DFT results

[r²SCAN] Zn3LaAs3 in Pnma: CV,m at 50 K = 66.5 J/(mol K), CV,m at 100 K = 125.3 J/(mol K), CV,m at 200 K = 159.6 J/(mol K), CV,m at 298 K = 167.3 J/(mol K), CV,m at 600 K = 172.9 J/(mol K), CV,m at 1000 K = 173.6 J/(mol K)
[PBEsol+DMFT] Ir2Ni in P-3m1, -2% uniaxial strain along [11-20]: Sommerfeld parameter γ = 10.311 mJ/(mol K²)
[r²SCAN+rVV10] MnNi2Se6 in C2/m: energy above the convex hull = 35 meV atom⁻¹, atomization energy per atom = 3.70 eV/atom, electronic density of states at the Fermi level N(EF) = 0.29 per eV per atom, Sommerfeld constant without mass enhancement = 6.21 mJ/(mol K²), ρ = 5.98 g/cm^3
[r²SCAN] ZnZr2Sc in Immm: energy above the convex hull = 79 meV atom⁻¹, atomization energy per atom = 4.35 eV/atom, electronic density of states at the Fermi level N(EF) = 0.88 per eV per atom, Sommerfeld constant without mass enhancement = 8.28 mJ/(mol K²), ρ = 5.72 g/cm^3
[r²SCAN] PtFe3 in Pmmm: energy above the convex hull = 31 meV atom⁻¹, atomization energy per atom = 5.09 eV/atom, electronic density of states at the Fermi level N(EF) = 0.54 per eV per atom, Sommerfeld constant without mass enhancement = 5.12 mJ/(mol K²), ρ = 11.61 g/cm^3, heat of formation with spin-orbit effects included = -0.170 eV/atom
[r²SCAN+rVV10] PuCs2Br4 in I4/mmm: energy above the convex hull = 40 meV atom⁻¹, atomization energy per atom = 3.52 eV/atom, electronic density of states at the Fermi level N(EF) = 0.07 per eV per atom, Sommerfeld constant without mass enhancement = 1.19 mJ/(mol K²), ρ = 4.57 g/cm^3, heat of formation with spin-orbit effects included = -1.868 eV/atom
[r²SCAN] FeZr in Cmcm: energy above the convex hull = 171 meV atom⁻¹, atomization energy per atom = 5.16 eV/atom, electronic density of states at the Fermi level N(EF) = 0.94 per eV per atom, Sommerfeld constant without mass enhancement = 4.42 mJ/(mol K²), ρ = 6.97 g/cm^3
[r²SCAN] Zn4Ti in Imma: energy above the convex hull = 21 meV atom⁻¹, atomization energy per atom = 2.28 eV/atom, electronic density of states at the Fermi level N(EF) = 0.53 per eV per atom, Sommerfeld constant without mass enhancement = 6.25 mJ/(mol K²), ρ = 7.05 g/cm^3
[r²SCAN+U] langbeinite K2Ni2S3O12: CV,m at 50 K = 78 J/(mol K), CV,m at 100 K = 169 J/(mol K), CV,m at 200 K = 264 J/(mol K), CV,m at 298 K = 321 J/(mol K), CV,m at 600 K = 410 J/(mol K), CV,m at 1000 K = 446 J/(mol K)
[r²SCAN] Rh2TmGe2 in I4/mmm: energy above the convex hull = 9 meV atom⁻¹, electronic density of states at the Fermi level N(EF) = 0.46 per eV per atom, Sommerfeld constant without mass enhancement = 5.45 mJ/(mol K²), ρ = 10.11 g/cm^3
[r²SCAN] PaYS3 in Pnma: energy above the convex hull = 21 meV atom⁻¹, atomization energy per atom = 6.01 eV/atom, electronic density of states at the Fermi level N(EF) = 0.33 per eV per atom, Sommerfeld constant without mass enhancement = 3.85 mJ/(mol K²), ρ = 6.36 g/cm^3, heat of formation with spin-orbit effects included = -2.131 eV/atom
[r²SCAN+rVV10] AgGeTeS in Cm: energy above the convex hull = 106 meV atom⁻¹, atomization energy per atom = 3.29 eV/atom, electronic density of states at the Fermi level N(EF) = 0.17 per eV per atom, Sommerfeld constant without mass enhancement = 1.64 mJ/(mol K²), ρ = 5.67 g/cm^3, heat of formation with spin-orbit effects included = -0.088 eV/atom
[r²SCAN] Ca4H7F in P-43m: coefficient of linear expansion at 300 K averaged over the three principal axes = 13.46 ×10⁻⁶ K⁻¹, Grüneisen γ(300 K) = 1.192, Cp at 300 K = 166.3 J/(mol K), 298.15 K entropy = 156.6 J/(mol K)
[r²SCAN] SnPd2Ba2 in Fdd2: energy above the convex hull = 0.0 meV atom⁻¹, atomization energy per atom = 3.87 eV/atom, electronic density of states at the Fermi level N(EF) = 0.07 per eV per atom, Sommerfeld constant without mass enhancement = 0.80 mJ/(mol K²), ρ = 7.06 g/cm^3, heat of formation with spin-orbit effects included = -0.759 eV/atom
[PBEsol+DMFT] NiYP2 in I-4m2, (100) slab, 5.7 Å film: Sommerfeld parameter γ = 8.692 mJ/(mol K²)
[PBEsol] CaCdO2 in R-3m: lowest ω_opt(Γ) (< 0 if imaginary) = 129.6 1/cm, coefficient of linear expansion at 300 K averaged over the three principal axes = 11.94 ×10⁻⁶ K⁻¹, basal-plane linear expansion coefficient α⊥ at 300 K = 10.90 ×10⁻⁶ K⁻¹, linear thermal expansivity along c at 300 K = 14.02 ×10⁻⁶ K⁻¹, Grüneisen γ(300 K) = 1.690, Cp at 300 K = 87.96 J/(mol K)
[PBEsol+DMFT] ordered Ta0.5Nb0.5C in R3m: Sommerfeld parameter γ = 0.454 mJ/(mol K²)
[r²SCAN] Al3Zn5Dy in I4/mmm: energy above the convex hull = 14 meV atom⁻¹, electronic density of states at the Fermi level N(EF) = 0.21 per eV per atom, Sommerfeld constant without mass enhancement = 4.50 mJ/(mol K²), ρ = 6.42 g/cm^3
[r²SCAN, quasi-harmonic to first order, at constant pressure, with the electrons' part, if any] W4Ta5 in I4/mmm: Cp(300 K) from r2SCAN = 221.4 J/(mol K)
[PBEsol+DMFT] NbTiVS6 in Cm: Sommerfeld parameter γ = 23.886 mJ/(mol K²)
[PBEsol+DMFT] PtNi2Ti in P4/mmm: Sommerfeld parameter γ = 2.416 mJ/(mol K²)
[r²SCAN] Al2PdIrCo2Mn2 in P-4m2: energy above the convex hull = 27 meV atom⁻¹, atomization energy per atom = 4.85 eV/atom, electronic density of states at the Fermi level N(EF) = 0.29 per eV per atom, Sommerfeld constant without mass enhancement = 5.36 mJ/(mol K²), ρ = 9.32 g/cm^3, heat of formation with spin-orbit effects included = -0.562 eV/atom
[r²SCAN] Zn5Ni4 in I4/mmm: energy above the convex hull = 88 meV atom⁻¹, atomization energy per atom = 3.04 eV/atom, electronic density of states at the Fermi level N(EF) = 0.52 per eV per atom, Sommerfeld constant without mass enhancement = 10.98 mJ/(mol K²), ρ = 8.73 g/cm^3
[PBEsol] monoclinic HfO2: lowest ω_opt(Γ) (< 0 if imaginary) = 118.3 1/cm, coefficient of linear expansion at 300 K averaged over the three principal axes = 5.440 ×10⁻⁶ K⁻¹, Grüneisen γ(300 K) = 1.136, Cp at 300 K = 56.70 J/(mol K), 298.15 K entropy = 54.93 J/(mol K); vs observed: linear thermal expansion coefficient 6.5 10⁻⁶/K (monoclinic, 273 to 673 K), heat capacity 60.3 J/(mol K) (298.15 K, evaluated compilation), standard entropy 59.4 J/(mol K) (monoclinic, 298 K)